crystal	space group	measured	functional	remark	result
AsOBr	C2, no. 5	-	r2SCAN+D4	-	crystal density 3.50 g cm⁻³; energy relative to competing phases 51 meV per atom
zinc(II) oxide	F4̄3m, no. 216	ZnO (P63mc): highest zone-centre phonon 551.7 cm⁻¹ (single crystal, 10 K, inelastic neutron scattering)	PBE+D3	without LO-TO splitting	maximum zone-center phonon frequency (no LO-TO splitting) 399 cm^-1